Calculated properties

L12 MgAg3 / EAM (force field) / mean atomic volume: 18.2 Å³/atom; vs experiment: volume = 17.34 Å³/atom (diffraction)
AlBN2 (space group P3m1), -1.2% biaxial strain in the (10-10) plane / PET-OMat-S (machine-learned potential) / ΔE vs. the undeformed cell: 4.075 meV per atom / mean biaxial stress (tension positive): -6.329 GPa
KPd3BiS2 (space group R-3m) / DFT (r2SCAN) / net spin moment: 0.00 μB/atom
YbCuP (space group P63/mmc) / DFT (r2SCAN) / incompressibility: 91 GPa